Calculated properties

AlB2-type B2Y (#191) (uniaxial [11-20] strain of +2%, laterally clamped) was studied in LDA, where its softest optical mode frequency at q = 0 (negative if unstable) equals 354.3 cm^-1.

Within GGA-PBEsol, rock-salt SeSr ((001) plane strained biaxially by -1.5%) is found to have a softest optical mode frequency at q = 0 (negative if unstable) of 129.3 cm^-1, a directionally averaged lattice thermal conductivity κL at room temperature of 17.10 W/m·K, a lattice thermal conductivity perpendicular to the c axis at room temperature of 18.67 W/m·K, a c-axis component of the lattice thermal conductivity tensor at room temperature of 13.95 W/m·K and a direction-averaged lattice contribution to the thermal conductivity at room temperature with every element isotopically pure of 18.22 W/m·K.

B4 MgSe ((0001) plane strained biaxially by -1%) was studied in GGA-PBEsol, where its softest optical mode frequency at q = 0 (negative if unstable) equals 51.76 cm^-1, its directionally averaged lattice thermal conductivity κL at room temperature equals 16.08 W/m·K, its lattice thermal conductivity perpendicular to the c axis at room temperature equals 15.22 W/m·K, its c-axis component of the lattice thermal conductivity tensor at room temperature equals 17.79 W/m·K and its direction-averaged lattice contribution to the thermal conductivity at room temperature with every element isotopically pure equals 17.13 W/m·K.

LiNi2Sn (Fm-3m) was studied in PET-OMAD-S (machine-learned potential), where its softest optical mode frequency at q = 0 (negative if unstable) equals 153.9 cm^-1.

Within r²SCAN, half-Heusler TiCoSb (F-43m) (at 8 GPa) is found to have a softest optical mode frequency at q = 0 (negative if unstable) of 255.8 cm^-1.

Within PET-OMat-S (machine-learned potential), CuNiSn (#139) is found to have a softest optical mode frequency at q = 0 (negative if unstable) of 94.29 cm^-1.

Within GGA-PBEsol, L10 AuCu (P4/mmm) (+1.5% biaxial strain in the (001) plane, other dimensions held) is found to have a softest optical mode frequency at q = 0 (negative if unstable) of 147.3 cm^-1.

Within GGA-PBEsol, Ca3Cl3P (#221) is found to have a softest optical mode frequency at q = 0 (negative if unstable) of 67.94 cm^-1, a directionally averaged lattice thermal conductivity κL at room temperature of 3.856 W/m·K and a direction-averaged lattice contribution to the thermal conductivity at room temperature with every element isotopically pure of 3.917 W/m·K.

Within LDA, γ-AlTi (#123) (at 15 gigapascals) is found to have a softest optical mode frequency at q = 0 (negative if unstable) of 310.7 cm^-1.

Within GGA-PBEsol, AsB4PSb2 (#121) is found to have a softest optical mode frequency at q = 0 (negative if unstable) of 162.3 cm^-1.

hexagonal Na3Sb was studied in GGA-PBEsol, where its softest optical mode frequency at q = 0 (negative if unstable) equals 46.05 cm^-1.

B2PSb (#160) was studied in rev-vdW-DF2, where its softest optical mode frequency at q = 0 (negative if unstable) equals 149.9 cm^-1.

Within PET-OMat-S (machine-learned potential), B2 TiRu (Pm-3m) (+2% biaxial strain in the (110) plane) is found to have a softest optical mode frequency at q = 0 (negative if unstable) of 191.3 cm^-1.

α-Pt2Si ((001) plane strained biaxially by -1.5%) was studied in r²SCAN, where its softest optical mode frequency at q = 0 (negative if unstable) equals 128.2 cm^-1.

Within GGA-PBEsol, AgZr2 (#139) ((001) plane strained biaxially by -0.75%) is found to have a softest optical mode frequency at q = 0 (negative if unstable) of 119.0 cm^-1, a phonon contribution to the basal-plane electrical resistivity at room temperature of 30.06 μΩ·cm, a c-axis ρe-ph at room temperature of 22.37 μΩ·cm, an electron-phonon coupling strength λ of 0.434 and an electronic mean free path ℓ at room temperature of 5.894 nm.

Within r²SCAN, orthorhombic SbZn (#61) (under uniaxial strain of -1% in the [100] direction) is found to have a softest optical mode frequency at q = 0 (negative if unstable) of 42.06 cm^-1.

HfPtSi (#216) was studied in GGA-PBEsol, where its softest optical mode frequency at q = 0 (negative if unstable) equals 183.9 cm^-1, its average ε∞ equals 15.31, its directionally averaged long-wavelength refractive index equals 3.913 and its optical birefringence (extraordinary minus ordinary) equals 0.000.

kotulskite (PdTe) (at 1 gigapascals) was studied in GGA-PBEsol, where its softest optical mode frequency at q = 0 (negative if unstable) equals 80.06 cm^-1, its phonon contribution to the basal-plane electrical resistivity at room temperature equals 24.79 μΩ·cm, its c-axis ρe-ph at room temperature equals 16.43 μΩ·cm and its electronic mean free path ℓ at room temperature equals 5.692 nm. In the lab, PdTe (NiAs-type hexagonal, P63/mmc) at ambient pressure shows a resistivity of 61.7 μΩ cm (single crystal, 300 K, four-probe resistivity).

Within MACE-MPA-0 (machine-learned potential), CuNZn (#216) is found to have a softest optical mode frequency at q = 0 (negative if unstable) of -110.8 cm^-1.

Within GGA-PBEsol, wurtzite CdSe (#186) (at 0.5 gigapascals) is found to have a softest optical mode frequency at q = 0 (negative if unstable) of 28.12 cm^-1, a directionally averaged lattice thermal conductivity κL at room temperature of 7.050 W/m·K, a lattice thermal conductivity perpendicular to the c axis at room temperature of 6.729 W/m·K, a c-axis component of the lattice thermal conductivity tensor at room temperature of 7.693 W/m·K and a direction-averaged lattice contribution to the thermal conductivity at room temperature with every element isotopically pure of 7.256 W/m·K. Experiment gives CdSe (P63mc) at ambient pressure a thermal conductivity of 4.53 W/(m K) (295 K). Experiment gives CdSe (hexagonal, point group 6mm, P63mc) at ambient pressure a thermal conductivity of 6.2 W/(m K) (single crystal, in the basal plane, 293 K) and a thermal conductivity of 6.9 W/(m K) (single crystal, along c, 293 K).

CCaN2 (#166) was studied in GGA-PBEsol, where its softest optical mode frequency at q = 0 (negative if unstable) equals 249.2 cm^-1, its directionally averaged lattice thermal conductivity κL at room temperature equals 15.07 W/m·K, its lattice thermal conductivity perpendicular to the c axis at room temperature equals 15.19 W/m·K, its c-axis component of the lattice thermal conductivity tensor at room temperature equals 14.83 W/m·K and its direction-averaged lattice contribution to the thermal conductivity at room temperature with every element isotopically pure equals 15.26 W/m·K.

Within GFN1-xTB (tight binding), α-Sn ((001) plane strained biaxially by -0.5%) is found to have a softest optical mode frequency at q = 0 (negative if unstable) of 213.8 cm^-1.

ordered AlAs0.5Sb0.5 (#115) (under uniaxial strain of +2% in the [110] direction) was studied in GGA-PBEsol, where its softest optical mode frequency at q = 0 (negative if unstable) equals 74.37 cm^-1.

BMoSiW (#156) was studied in r²SCAN, where its softest optical mode frequency at q = 0 (negative if unstable) equals 172.0 cm^-1.